First-principles data

clinopyroxene CrLiGe₂O₆ (P2₁/c, monoclinic) | HSE06+D3 | spin moment of Cr 2.39 μB [observed: ordered moment = 2.33 μB (monoclinic pyroxene, low-temperature, powder, for Cr, neutron diffraction)]